First-principles data

Nb5CN4 (space group P-6m2); r2SCAN; enthalpy of formation: -1.14 eV/atom
C40H24F4N2O8Ru2 (space group P-1); r2SCAN+rVV10; enthalpy of formation: -0.27 eV/atom
ZnHg$_2$Pb$_2$S$_5$ (space group I-4m2, #119); SCAN+rVV10 (remark: doubtful: it includes the strain energy of another functional's geometry); enthalpy of formation: -0.37 eV/atom
Ni$_3$Mn (space group Pmmn, #59); SevenNet-0 (machine-learned potential); enthalpy of formation: -0.09 eV/atom
Rb5NbS4Cl2 (space group Amm2); r2SCAN+rVV10; enthalpy of formation: -1.68 eV/atom
1T-TiS$_2$; revPBE+D3; enthalpy of formation: -1.36 eV/atom; vs experiment: formation enthalpy = -407 kJ/mol (powder, thermochemical tables of Kubaschewski et al.)
FeHf$_2$N (space group P6$_3$/mmc, #194); TM; enthalpy of formation: -0.85 eV/atom
CaNi3Si2 (space group P6/mmm); rMS-RPBEl; enthalpy of formation: -0.55 eV/atom